Computed values

Compound  Symmetry  Case  Functional  Remark  Total magnetic moment per atom [μ_B/atom]  measured
monocalcium silicate (CaSiO$_3$)  C2/c  -  DFT (r2SCAN)  -  0.00  -
Ti4Mn3Fe  P4/mmm  -  DFT (r2SCAN)  -  0.35  -
U2TlSe6  Immm  +2.4% biaxial strain in the (001) plane  DFT (PBEsol)  doubtful: the k-mesh, or the interpolation on it, may be too coarse  0.39  -
RhIrSe$_3$  Pca2$_1$  -  r2SCAN+rVV10  -  0.00  -
KNp2Te6  Immm  -  PBEsol+SOC  -  0.65  -
Ba$_2$V$_2$O$_5$  P4/mmm  -  r2SCAN+U  -  0.00  -
Fe$_2$GeO$_5$  P2$_1$/c  -  DFT (r2SCAN)  -  0.00  -
LaW$_2$N$_3$  I4/mmm  -  DFT (r2SCAN)  -  0.00  -
Sr$_2$ScUO$_6$  P2$_1$/c  -  r2SCAN+U  -  0.10  -
Fe$_4$Pd$_3$Ni  C2/m  -  DFT (r2SCAN)  -  1.73  -
NaPbPdF$_6$  P4$_2$nm  -  DFT (r2SCAN)  -  0.11  -
FeNiAl2  Fm-3m  -  DFT (r2SCAN)  -  0.00  -
B20 FeGe  P213  -  r2SCAN+rVV10  in its own antiferromagnetic order  0.00  net moment 0.5 μB/atom (on a bulk sample)
Sc$_2$NiGaO$_6$  R3  -  v2-sregTM  -  0.10  -
Eu2ZnGe2OS6  P-421m  -  r2SCAN+D3  -  1.17  -
Y$_2$Ni$_3$RhGe$_4$  P-4m2  -  DFT (r2SCAN)  -  0.00  -
Co2Pt2Ni3  Cm  -  hybrid DFT (HSE06)  -  1.09  -
cubic cesium calcium tribromide  -  -  r2SCAN+rVV10  -  0.00  -
V8Fe  I4/mmm  -  DFT (r2SCAN)  -  0.19  -
L10 iron platinum  -  -  DFT (r2SCAN)  -  1.78  net moment 1.7 μB/atom
Sc$_8$CoAu$_5$Cu$_2$  I4/mmm  -  DFT (PBEsol)  -  0.02  -
La$_2$TcO$_6$  P2$_1$/c  -  DFT (r2SCAN)  -  0.11  -
TlCuOsCl$_6$  C2  -  r2SCAN+rVV10  -  0.22  -
Ba$_{10}$Bi$_4$O$_3$  I4/mmm  -  r2SCAN+rVV10  -  0.00  -